Simulation summary

We ran B3LYP on paraelectric LiNbO₃ (remark: without LO-TO splitting) and found that its highest phonon wavenumber at q = 0 (without LO–TO splitting) is 881 cm-1. In the lab, LiNbO3 (R-3) shows a highest zone-centre phonon of 738 cm⁻¹ (powder, Raman scattering).
When MgHfAgZn [F4̄3m, No. 216] is calculated with HSE (remark: without LO-TO splitting), the highest phonon wavenumber at q = 0 (without LO–TO splitting) is 242 cm-1.
We ran r²SCAN on LiZr₂(PO₄)₃ [R3̄c, No. 167] (remark: has imaginary modes; without LO-TO splitting) and found that its highest phonon wavenumber at q = 0 (without LO–TO splitting) is 1208 cm-1.
We ran r²SCAN on Hf₄MnFe₃ [P4/mmm, No. 123] (remark: without LO-TO splitting) and found that its highest phonon wavenumber at q = 0 (without LO–TO splitting) is 258 cm-1.
We ran GGA-PBEsol on Cs₂KCoH₆ [Fm3̄m, No. 225] (remark: without LO-TO splitting) and found that its highest phonon wavenumber at q = 0 (without LO–TO splitting) is 1746 cm-1.
When SrMg₅P₄ [P3̄m1, No. 164] is calculated with GGA-PBEsol (remark: without LO-TO splitting), the highest phonon wavenumber at q = 0 (without LO–TO splitting) is 346 cm-1.
We ran r²SCAN on TaAsO₅ [P4/nmm, No. 129] (-3.6% strain along [110], no Poisson relaxation) (remark: without LO-TO splitting) and found that its highest phonon wavenumber at q = 0 (without LO–TO splitting) is 1062 cm-1.
When RhSF [P3m1, No. 156] is calculated with r2SCAN+rVV10 (remark: without LO-TO splitting), the highest phonon wavenumber at q = 0 (without LO–TO splitting) is 472 cm-1.
We ran r2SCAN+U on MgV₄O₁₀ [Amm2, No. 38] (remark: without LO-TO splitting) and found that its highest phonon wavenumber at q = 0 (without LO–TO splitting) is 1095 cm-1.
When VPt [P4/mmm, No. 123] is calculated with PET-OMat-S (machine-learned potential) (remark: without LO-TO splitting), the highest phonon wavenumber at q = 0 (without LO–TO splitting) is 216 cm-1.
When Mg₃Y₃RhPd₂ [P6̄2m, No. 189] is calculated with SevenNet-l3i5 (machine-learned potential) (remark: without LO-TO splitting), the highest phonon wavenumber at q = 0 (without LO–TO splitting) is 239 cm-1.
We ran r²SCAN on Cd₄BeSeTe₄ [I4̄m2, No. 119] (remark: without LO-TO splitting) and found that its highest phonon wavenumber at q = 0 (without LO–TO splitting) is 422 cm-1.